Calculated properties

Task: estimate the r2SCAN+U result for AgCrF5 in C2/c (remark: the magnetic order is undecided).
Answer: maximum on-site magnetic moment 2.28 μ_B and magnetization 0.25 T

Q: What does r2SCAN, from the optical spectrum give for BaBi2 in Fd-3m?
A: The Drude plasma frequency is 5.99 eV.

Q: What does DFT-PBEsol give for O4TaY in P21?
A: The directionally averaged hole effective mass (harmonic mean) is 1.883 m_e.

Q: What does DFT-r2SCAN give for Bi3SbO7 in P-1?
A: The net spin moment is 0.00 Bohr magnetons per atom.

Task: estimate the DFT-HSE06 result for GePdS3 in C2/m.
Answer: calculated E_g 2.22 eV

Task: estimate the DFT-HSE06 result for Pb4S3Br2 in Cmcm.
Answer: calculated minimum vertical gap between the valence and conduction bands 1.94 eV

Q: What does DFT-PBE give for RhSnTa6 in Pm-3?
A: The density ρ is 15.03 g/cm³, the energy relative to competing phases is 58 meV/atom, the cohesive energy per atom is 7.34 eV atom⁻¹ and the total density of states (TDOS) at E_F is 1.24 per eV per atom.

Task: estimate the GW (G0W0@PBE) result for 2H-AgGaO2 (-3.6% biaxial strain in the (0001) plane).
Answer: calculated E_g 1.61 eV
When unstrained AgGaO2 (β, cristobalite type) is measured, the band gap is 2.18 eV.

Q: What does DFT (LDA) give for half-Heusler TiNiGe in F-43m?
A: The lowest ω_opt(Γ) (< 0 if imaginary) is 253.1 cm^-1.

Q: What does DFT-r2SCAN give for H4Ta3Zr in P2/m?
A: The volume is 10.7 Å³/atom.

Q: What does DFT-PBEsol give for PdSe in P42/mmc?
A: The calculated E_g is 0.00 eV.
As measured, PdSe (P42/m) has a band gap of 0.2 eV (thermal gap).

Q: What does r2SCAN+rVV10 give for F6Na2Ti in P321?
A: The formation energy per atom is -3.49 eV atom⁻¹.

Task: estimate the DFT (LDA) result for Al2NP in R-3m.
Answer: volume 11.6 Å³/atom

Q: What does r2SCAN+rVV10 give for Cl7CsMnW in P42/mmc?
A: The density ρ is 3.97 g/cm³ and the cohesive energy per atom is 3.72 eV atom⁻¹.

Q: What does DFT-PBEsol give for InN2Ta in P3m1?
A: The lowest ω_opt(Γ) (< 0 if imaginary) is 65.77 cm^-1.

Q: What does revTPSS give for zinc-blende CdTe in F-43m (-3% uniaxial strain along [111])?
A: The electron effective mass m* is 0.08 m_e.
As measured, unstrained CdTe (F-43m) has an electron mass of 0.096 m_e.

Q: What does r2SCAN+rVV10 give for TlBiTe2 in R-3m?
A: The density ρ is 8.00 g/cm³, the energy relative to competing phases is -36 meV/atom and the cohesive energy per atom is 2.82 eV atom⁻¹.
As measured, it has a density of 8.06 g/cm³ (rhombohedral, experimental density).

Q: What does r2SCAN+U+rVV10 give for SrMnBr4 in P2/m?
A: The net spin moment is 0.00 Bohr magnetons per atom.

Q: What does r2SCAN+rVV10 give for BaBi2Pt2 in P4/nmm?
A: The net spin moment is 0.00 Bohr magnetons per atom.

Task: estimate the DFT-HSE06 result for BaCdO2 in Pnma.
Answer: calculated E_g 2.26 eV

Q: What does DFT-r2SCAN give for Lu3AlN in Pm-3m?
A: The formation energy per atom is -1.05 eV atom⁻¹.

Task: estimate the DFT-PBEsol result for Hf2TaTc2Ir in P4/mmm.
Answer: density ρ 15.58 g/cm³ and total density of states (TDOS) at E_F 0.37 per eV per atom

Q: What does DFT-r2SCAN give for CdO6Pb2W in R3?
A: The net spin moment is 0.00 Bohr magnetons per atom.

Task: estimate the DFT-PBEsol result for MnP2V in Pmn21 (-2% uniaxial strain along [100]).
Answer: volume 11.9 Å³/atom

Task: estimate the r2SCAN+rVV10 result for a 2D sheet of BiSSbTe2 in R3m (2 layers).
Answer: cleaving energy 0.30 J/m²

Task: estimate the DFT-r2SCAN result for Ba2S4Si in P21/m.
Answer: density ρ 3.74 g/cm³, energy relative to competing phases -42 meV/atom and cohesive energy per atom 4.83 eV atom⁻¹
When Ba2S4Si (orthorhombic, Pnma) is measured, the density is 3.93 g/cm³ (X-ray density).

Task: estimate the strained cells' stresses (r2SCAN) result for orthorhombic SiP2 in Pbam (temperature: 300, bands: hse06, carriers: holes, doping: 19).
Answer: input longitudinal modulus for the AMSET calculation 38 GPa

Task: estimate the DFT-r2SCAN result for BaAl3 in R-3m.
Answer: density ρ 3.82 g/cm³, energy relative to competing phases 77 meV/atom, cohesive energy per atom 3.42 eV atom⁻¹ and total density of states (TDOS) at E_F 0.40 per eV per atom

Q: What does DFT-r2SCAN give for InLaNi in P-62m?
A: The volume is 22.4 Å³/atom.

Task: estimate the r2SCAN+D4 result for ClHfN in Pmmn (remark: or more).
Answer: m*_e along the heaviest axis 50 m_e and m_h* along the heaviest direction 50 m_e

Task: estimate the DFT-r2SCAN result for CuLiPt2 in Pmm2.
Answer: electrical resistivity of a square nanowire 8 nm wide at 300 K (r2SCAN) 8.0 uOhm cm

Q: What does DFT-r2SCAN give for Se2Th in Fm-3m?
A: The formation energy per atom is -2.01 eV atom⁻¹.